Calculated properties

| Crystal | Symmetry | System | Theory | V/N [Å³/atom] | measured |
|---|---|---|---|---|---|
| Zr2PdCu3In2 | P-4m2 | - | r2SCAN | 16.7 | - |
| ZrPt$_5$ | No. 65 | - | HSEsol | 15.5 | - |
| Sr$_3$IrZn | No. 59 | - | r2SCAN | 32.0 | - |
| Sr$_3$CuZn$_2$ | No. 62 | - | r2SCAN | 30.5 | - |
| Tl4Sc3PaTe8 | R-3m | - | r2SCAN+rVV10 | 32.1 | - |
| FeMn | No. 221 | - | r2SCAN-L | 11.2 | - |
| CuAg$_3$O$_2$ | No. 12 | - | HSE06 | 15.4 | - |
| K$_2$Cu$_9$CdV$_6$O$_{26}$ | No. 6 | - | r2SCAN+U | 12.3 | - |
| In3As2Sb | Cmc21 | - | r2SCAN+D3(BJ) | 30.2 | - |
| TiGa$_2$Al | No. 119 | - | r2SCAN | 15.5 | - |
| In2V2Te5 | P-3m1 | - | r2SCAN+rVV10 | 30.5 | - |
| Cu$_2$GeS$_2$Te | No. 44 | +2% uniaxial strain along [010] | HSE06 | 21.5 | - |
| Zr$_2$PdAl$_3$ | No. 166 | - | r2SCAN+D3(BJ) | 17.1 | - |
| Ba$_3$Ca$_3$S$_5$ | No. 8 | 1 + 1 superlattice | PET-OMAD-S (machine-learned potential) | 28.9 | - |
| Cs3AlBi2 | P21/c | - | r2SCAN+rVV10 | 46.8 | - |
| ScSbF$_6$ | No. 33 | - | r2SCAN+rVV10 | 15.0 | - |
| Ba$_3$Lu$_2$O$_6$ | No. 138 | - | r2SCAN | 18.0 | - |
| CaC2-type barium dioxide | - | -0.75% uniaxial strain along [110] | LDA | 15.4 | unstrained BaO2 (I4/mmm): volume 16.33 Å³/atom (diffraction) |
| La3AcZr4O14 | R-3m | - | r2SCAN | 14.6 | - |
| LaRhP | P63/mmc | - | r2SCAN | 20.7 | - |
| Nb3VCr2Co2 | Pmm2 | - | r2SCAN | 13.7 | - |
| CrFePt2 | I-4m2 | - | TM | 13.7 | - |
| K$_3$InP$_2$ | No. 72 | - | PBEsol | 30.9 | - |
| Mg$_3$Cu$_8$Zn | No. 160 | - | r2SCAN | 13.7 | - |
| Zn2Ta2O7 | C2/m | - | r2SCAN+rVV10 | 13.3 | - |
| LiCu3 | Pm-3m | - | r2SCAN | 11.6 | - |
| AuBi$_2$As | No. 166 | - | r2SCAN+rVV10 | 25.6 | - |
| Zr3HfN4 | Pmm2 | - | r2SCAN+D3(BJ)-ATM | 11.9 | - |
| Li$_2$MnCl$_4$ | No. 121 | +0.8% biaxial strain in the (001) plane | MACE-MPA-0 (machine-learned potential) | 25.9 | - |
| LaCoSi | P21/c | - | r2SCAN | 19.6 | - |
| Fe3GaSi2 | P6/mmm | +1.6% biaxial strain in the (0001) plane | HSE03 | 14.5 | - |
| V$_4$C$_3$ | No. 12 | - | vdW-DF3-opt1 | 9.8 | - |